First-principles data

When cubic intermetallic MgTiRhAl (F-43m) is calculated with evGW0@r²SCAN, the computed band-gap energy is 1.20 eV.
We ran r²SCAN+rVV10 on Sb2OS2 (P4/nmm) and found that its computed band-gap energy is 0.32 eV.
We ran PBEsol+SOC on FeCoSn4 (I422) and found that its computed band-gap energy is 0.00 eV.
When monoclinic CsRbLi4I6 (cesium rubidium lithium iodide) (C2/m) is calculated with r2SCAN meta-GGA, the computed band-gap energy is 4.33 eV.
When LiPdH (P4/mmm) is calculated with HSE06 hybrid DFT, the computed band-gap energy is 0.00 eV.
When Ba2ZrSnO6 (Fm-3m) (at 4 GPa) is calculated with HSE06 hybrid DFT, the computed band-gap energy is 6.24 eV. In the lab, BaZr0.5Sn0.5O3 (alloy, Pm-3m) at ambient pressure shows a band gap of 4.2 eV (UV-vis diffuse reflectance at room temperature).
We ran HSE06 hybrid DFT on orthorhombic Lu3O2F5 (Pnma) and found that its computed band-gap energy is 7.29 eV.
When tetragonal SrIrPdGaSn (P4/nmm) is calculated with HSE06 hybrid DFT, the computed band-gap energy is 0.00 eV.